{"compound": "CuAuSb", "space_group": "P4/nmm, #129", "method": "r2SCAN meta-GGA", "average volume per atom [Å³ per atom]": 19}
{"compound": "PdCu4", "space_group": "I4/m, #87", "method": "PET-OMAD-S (machine-learned potential)", "average volume per atom [Å³ per atom]": 12, "measured": "PdCu4 (P42/m): volume = 12.44 Å³/atom (diffraction)"}
{"compound": "Na2Ba", "space_group": "P63/mmc", "method": "DFT (PBEsol)", "average volume per atom [Å³ per atom]": 44, "measured": "volume = 47.33 Å³/atom (diffraction)"}
{"compound": "Sr3PbGa2Ta2O12", "space_group": "R-3, #148", "method": "r2SCAN meta-GGA", "average volume per atom [Å³ per atom]": 12}
{"compound": "RbNaZnTe2", "space_group": "C2/c, #15", "method": "HSE06 hybrid DFT", "average volume per atom [Å³ per atom]": 36}
{"compound": "C12H4N4S3", "space_group": "Pna2_1, #33", "system": "pressure: 4.5 GPa", "method": "MACE-MPA-0+D3(BJ) (machine-learned potential)", "average volume per atom [Å³ per atom]": 11, "measured": "C12H4N4S3 (Pna21) at ambient pressure: volume = 12.41 Å³/atom (173 K, diffraction)"}
{"compound": "YScAu2Cd2", "space_group": "P4mm", "system": "2 + 2 superlattice", "method": "PET-OMat-S (machine-learned potential)", "average volume per atom [Å³ per atom]": 21}
{"compound": "PdSn", "space_group": "P6_3/mmc, #194", "method": "r2SCAN meta-GGA", "average volume per atom [Å³ per atom]": 20, "measured": "PdSn (Pnma): volume = 18.74 Å³/atom (diffraction)"}
{"compound": "RbSc5Te8", "space_group": "C2/m", "system": "+1% uniaxial strain along [100]", "method": "r2SCAN meta-GGA", "average volume per atom [Å³ per atom]": 32}
{"compound": "CsBa6HfRu4O18", "space_group": "R3m", "method": "r2SCAN+rVV10", "average volume per atom [Å³ per atom]": 16}
{"compound": "TiTaRhAu", "space_group": "P4mm, #99", "method": "r2SCAN meta-GGA", "average volume per atom [Å³ per atom]": 16}
{"compound": "AgGaP2S6", "space_group": "P2_1, #4", "method": "r2SCAN+rVV10", "average volume per atom [Å³ per atom]": 21}
{"compound": "U3Fe2Si7", "space_group": "Cmmm, #65", "method": "r2SCAN meta-GGA", "average volume per atom [Å³ per atom]": 16, "measured": "volume = 16.44 Å³/atom (diffraction)"}
{"compound": "K2NaPaO4", "space_group": "P2/m, #10", "method": "r2SCAN meta-GGA", "average volume per atom [Å³ per atom]": 16}
{"compound": "MgPdCuAu", "space_group": "Pmmm, #47", "method": "r2SCAN meta-GGA", "average volume per atom [Å³ per atom]": 15}
{"compound": "LaBi3O6", "space_group": "Cm, #8", "system": "spin polarization neglected", "method": "r2SCAN+rVV10", "average volume per atom [Å³ per atom]": 18}
{"compound": "KGe2Se4", "space_group": "Cm, #8", "method": "r2SCAN+rVV10", "average volume per atom [Å³ per atom]": 29}
{"compound": "NaCu4Sb2", "space_group": "R-3m, #166", "method": "r2SCAN meta-GGA", "average volume per atom [Å³ per atom]": 19}
{"compound": "Ba12Sr6Mg", "space_group": "R-3, #148", "method": "r2SCAN meta-GGA", "average volume per atom [Å³ per atom]": 63}
{"compound": "TaAg2Al2Ge", "space_group": "I4/mmm", "method": "HSE06 hybrid DFT", "average volume per atom [Å³ per atom]": 17}
{"compound": "AuAgS4", "space_group": "P2/c, #13", "method": "r2SCAN meta-GGA", "average volume per atom [Å³ per atom]": 21}
{"compound": "Tl2PdI2Br4", "space_group": "C2/m, #12", "method": "r2SCAN+rVV10", "average volume per atom [Å³ per atom]": 31}
{"compound": "IrAsTe", "space_group": "Pca2_1, #29", "system": "under uniaxial strain of -0.75% in the [010] direction", "method": "PET-MAD-S 1.6 (machine-learned potential)", "average volume per atom [Å³ per atom]": 20}
{"compound": "ZnInAsTe", "space_group": "R3m", "method": "MACE-MPA-0+D3(BJ) (machine-learned potential)", "average volume per atom [Å³ per atom]": 29}